First-principles data

Formula  Space group  System  Method  Remark  Result  measured
AlLuB4  #65  -  DFT-r2SCAN  -  theoretical VBM–CBM gap 0.0 eV  -
Ca3NF3  #221  -  DFT-r2SCAN  -  maximum polar LO phonon wavenumber 548 cm^-1  -
potassium lanthanum sulfide  #166  native S interstitial, in the growth that favours it most  r2SCAN+rVV10 with HSE06 band edges  -  charge-state +4 formation energy (E_F at the VB maximum) 0.61 eV; charge-state +3 formation energy (E_F at the VB maximum) 0.07 eV; charge-state +2 formation energy (E_F at the VB maximum) -0.18 eV; charge-state +1 formation energy (E_F at the VB maximum) 0.69 eV; charge-state 0 formation energy (E_F at the VB maximum) 1.24 eV; charge-state -2 formation energy (E_F at the VB maximum) 7.05 eV  -
cadmium tetraphosphide  #14  -  r2SCAN shifted to the HSE06 gap  -  refractive index n (λ → ∞) 3.28; ε_inf 10.7; 589 nm refractive index 3.79; long-wavelength Δn 0.193; double refraction for 589 nm light 0.278; optical absorption edge at 1 μm⁻¹ (direct transitions only) 1.34 eV  -
PbCs2F2I4  #139  -  DFT-r2SCAN  -  average volume per atom 42 Å^3/atom  -
NiLaSi  #109  -  DFT-r2SCAN  -  electric field gradient V_zz at La -5.79 ×10²¹ V/m²; asymmetry parameter of the electric field gradient at La 0.88; magnitude of e²qQ/h at the La site 28.8 MHz; highest nuclear quadrupole resonance frequency of lanthanum 5.67 MHz; electric field gradient V_zz at Ni 6.25 ×10²¹ V/m²; asymmetry parameter of the electric field gradient at Ni 0.27  -
RuCaBa2Se6  #87  -  DFT-PBEsol  -  mean density of states in a window of roughly ±0.2 eV centred on E_F 0.751 states/eV per atom; DOS spin polarization near E_F -11.36 %; max. atomic spin moment m_s 0.159 μB  -
AlMnRh2  #123  -  DFT-r2SCAN  -  plasma frequency 4.14 eV; root mean square (RMS) electron velocity on the Fermi surface 4.62 ×10⁵ m/s; ρ_0λ product 14.1 ×10⁻¹⁶ Ω m²; minimum plasma frequency 3.79 eV; maximum Drude plasma frequency 4.30 eV; ρλ product along the best axis 13.2 ×10⁻¹⁶ Ω m²  -
CoTeO4  #14  -  DFT-r2SCAN  -  maximum local magnetic moment 2.57 μB; magnetization 0.00 T; min(E_non-FM) − E_FM -24 meV per magnetic atom  -
Cr2S2IBr  #25  at 600 K  r2SCAN+rVV10  -  median phonon group velocity (heat-carrying modes, minimum-κ direction) 0.87 km/s; median heat-carrier lifetime in the least thermally conductive direction 12 ps  -
Sr0.5Ca0.5ZrO3–La0.5Y0.5ScO3 heterointerface, coherently strained to (001)-oriented La0.5Y0.5ScO3  -  -  a dielectric-dependent hybrid + spin-orbit coupling  this method failed a lab check: barrier for electrons  conduction band offset ΔE_c (positive if lower in the first layer) 0.905 eV  -
ferroelectric orthorhombic ZrO2(210)/Ti(0001) interface  -  -  r2SCAN+rVV10  an idealized interface; this method failed its lab check  ion-clamped inverse interfacial capacitance C_i⁻¹ -3.8 m²/F; ΔEOT in the optical (ion-clamped) limit -1.3 Å  -
PdSr2  #62  neutral vacancy on the Pd sublattice, Pd-rich  DFT-r2SCAN  -  E_f (unrelaxed) 1.89 eV; Δμ_tot 0.0 μB  -
ordered Hf0.5Ti0.5Rh  #225  -  DFT-r2SCAN  -  electronic density of states at the Fermi level N(E_F) 1.14 per eV per atom  -
Mn3MgO4  #215  -  DFT-r2SCAN  -  maximum local magnetic moment 3.91 μB; magnetization 0.00 T; min(E_non-FM) − E_FM -220 meV per magnetic atom  -
AlGa2ScN4  #65  +1% biaxial strain in the (010) plane  PET-MAD-S 1.6 (machine-learned potential)  -  softest optical mode frequency at q = 0 (negative if unstable) 136.1 cm^-1  -
selenium dioxide  #40  -  r2SCAN+rVV10  -  E_f -0.7 eV/atom  SeO2 (P42/mbc): formation enthalpy = -56.36 kcal/mol, or -0.8147 eV/atom (291 K)
tetrahydroxydiboron  #14  -  vdW-DF3-opt2  -  average volume per atom 9 Å^3/atom  volume = 8.98 Å³/atom (273 K, diffraction)
Sn2PtRh3  #26  -  DFT-r2SCAN  -  lightness (L*) 79; a* value 0.00; b* (CIELAB color) 5; chroma C* 5  -
Cu2ZrBi2  P-3m1  -  DFT (LDA)  -  theoretical VBM–CBM gap 0.0 eV  -
Ce2CsCl6  #162  -  r2SCAN+U  -  formation energy relative to the convex hull 47 meV atom⁻¹; density ρ 2.86 g/cm3  -
BaSn2  P-3m1  -  DFT-PBEsol  -  density ρ 6.04 g/cm3; E_hull (compound itself excluded from the hull) 1 meV atom⁻¹; DOS at E_F 0.09 per eV per atom  -
Nb4Mo3Ir  Pmmm  -  DFT-r2SCAN  -  bulk resistivity times mean free path along the axis where the product is largest 11.3 ×10⁻¹⁶ Ω m²  -
bromargyrite (silver bromide)  -  -  rVV10  -  bulk modulus B 45 GPa  bulk modulus = 40.5 GPa